First-principles data

At the DFT-PBEsol level, Sr$_2$MgS$_3$ (space group No. 164) shows a lowest ω$_{opt}$(Γ) (< 0 if imaginary) of 90.99 cm-1, an ε$_∞$ (isotropic average) of 5.235, a directionally averaged long-wavelength refractive index of 2.288 and an optical anisotropy Δn (n$_e$ − n$_o$) of 0.007. At the DFT-r2SCAN level, PtAl (space group No. 12) shows a Pt 5d projected DOS at the Fermi level (states/eV per Pt atom) of 0.11 and an Al 3p projected DOS at the Fermi level (states/eV per Al atom) of 0.15. At the r²SCAN+rVV10 with dielectric-dependent hybrid r²SCAN band edges level, F-43m InP(100) on I-42d ZnSnP2(100), fit 3 (remark: not checked against measurements) shows a valence-band edge of InP above that of ZnSnP$_2$ of -0.18 eV and a conduction-band edge of InP above that of ZnSnP$_2$ of -0.42 eV. According to DFT-r2SCAN, Pd2CuSn (space group Fm-3m) has a modulus of rigidity (G) of 24.7 GPa, an elastic modulus of 70.5 GPa, a lateral contraction ratio ν of 0.43, a mass density of 10.7 g/cm^3, an inverse volume compressibility of 159 GPa and an A$_U$ of 50. As measured, Pd2CuSn (cabriite, Pmmm) has a density of 11.1 g/cm³. According to r²SCAN with HSE06 band edges, interstitial H in Ca3VN3 (space group Cmcm) (in the growth that favours it most) has a defect formation energy at the valence band maximum (q = +1) of -0.14 eV, a defect formation energy at the valence band maximum (q = 0) of 0.79 eV and a defect formation energy at the valence band maximum (q = -1) of 2.68 eV. At the DFT-r2SCAN level, Co$_2$PdPt (space group No. 65) shows a density of states at the Fermi energy including spin-orbit interaction of 0.76 per eV per atom. According to r²SCAN+D3(BJ)-ATM, the (101) surface of anatase TiO2 (space group I41/amd) (3.5 Å film) has a valence band maximum below the vacuum level of 8.2 eV. Experimentally, the (101) surface of TiO2 (I41/amd) has a surface ionisation energy of 8.07 eV ((101) face, photoelectron spectroscopy). At the DFT-r2SCAN level, MgAg$_2$In$_2$ (space group No. 59) shows a spectral width of the hyperbolic regime of 0.00 eV and an average interband contribution to Im(ε) in the 800–2500 nm range of 26. According to DFT (LDA), hexagonal zirconium monoxide (space group No. 189) has an electronic density of states near the Fermi level (within about 0.2 eV) of 0.056 states/eV per atom. At the DFT-r2SCAN level, MgRu$_2$O$_6$ (space group No. 136) shows a mean local plus induced spin moment per Ru atom of 2.21 μ_B. According to r²SCAN+rVV10, a La$_2$O$_2$S(0001) [P$\bar{3}$m1]/RbHoSe$_2$(11$\bar{2}$0) [R$\bar{3}$m] stack, fit 4 has a W$_{sep}$ of 0.756 J m⁻², a minimum distance across the interface d$_{min}$ of 2.11 Å and a dipole-induced potential shift at the interface of -0.306 eV. At the DFT-r2SCAN level, BaSrAg$_4$ (space group No. 71) shows an interband contribution to ε$_2$ at 3 eV of 5.6 and an interband contribution to ε$_2$ at 5 eV of 3.4. According to DFT-r2SCAN, CaRhPdP$_2$ (space group No. 119) has a CIE 1976 lightness of 73, a CIELAB a* of 5, a b* of 2 and a C*$_{ab}$ of 6. At the r²SCAN+rVV10 level, LaZnSb (space group No. 156) shows a real part of the dielectric function at 633 nm of 4.4 and an Im(ε) at 633 nm of 18. According to r²SCAN+U shifted to the HSE06 gap, Co$_2$Fe$_3$Ti(PO$_4$)$_6$ (space group No. 146) has a n(0) of 2.02, an electronic part of the relative permittivity (ε$_{el}$) of 4.08, a refractive index at 589 nm of 1.56, a double refraction at long wavelengths of 0.125, a 589 nm birefringence of 0.085 and an optical absorption edge at 1 μm⁻¹ (direct transitions only) of 1.45 eV. According to DFT-r2SCAN, YAg$_2$Zn$_2$ (space group No. 139) has a maximum ρλ over the transport axes of 11.3 ×10⁻¹⁶ Ω m². At the DFT-PBEsol level, PbCd$_3$Se$_3$S (space group No. 8) shows a speed of sound (shear waves, polycrystal) of 1.031 km/s and a θ$_D$^el of 113.0 K. According to DFT-r2SCAN, YCoB$_2$ (space group No. 62) has an energy above the convex hull of 77 meV per atom, an energy of cohesion of 5.80 eV per atom and a mass density of 6.13 g/cm^3. At the DFT-r2SCAN level, PtV$_4$S$_8$ (space group No. 194) shows a ħω_p of 1.86 eV, a square root of the mean-square Fermi velocity of 2.28 ×10⁵ m/s, an interconnect figure of merit ρλ of 34.1 ×10⁻¹⁶ Ω m², a lowest free-carrier plasma energy of 1.59 eV, a largest principal plasma frequency of 2.31 eV and a ρλ along the most favorable axis of 26.0 ×10⁻¹⁶ Ω m². According to r²SCAN + SOC, electron carriers in ZnInAlTeSe$_3$ (space group No. 1) has a (S²σ/τ)_max at T = 300 K of 4.0 ×10¹⁰ W/(m K² s), a (S²σ/τ)_max at T = 600 K of 16 ×10¹⁰ W/(m K² s) and a (S²σ/τ)_max at T = 900 K of 31 ×10¹⁰ W/(m K² s). According to DFT-PBEsol, rhombohedral CrAlH6 (space group R-3, no. 148) has a lowest ω$_{opt}$(Γ) (< 0 if imaginary) of 222.5 cm-1. At the DFT-r2SCAN level, ScFe$_2$CoC (space group No. 123) shows a modulus of rigidity (G) of 74.3 GPa, an elastic modulus of 189 GPa, a lateral contraction ratio ν of 0.27, a mass density of 6.42 g/cm^3, an inverse volume compressibility of 140 GPa and an A$_U$ of 0.94. According to DFT-r2SCAN, Sr$_2$ScGaS$_5$ (space group No. 36) has a K/μ of 1.73, a longitudinal sound velocity of 5.02 km/s, a S-wave velocity V$_S$ of 2.87 km/s, a Debye velocity of 3.19 km/s, a Debye temperature of 334 K and a κ$_{ph}$,min of 0.74 W/(m K). According to DFT-r2SCAN, SrCaGe$_2$Se$_4$ (space group No. 10) ((001) biaxial strain, ε = +1.2%) has a ΔE vs. the undeformed cell of 1.982 meV per atom and a mean in-plane stress σ$_∥$ (positive = tensile) of 1.011 GPa.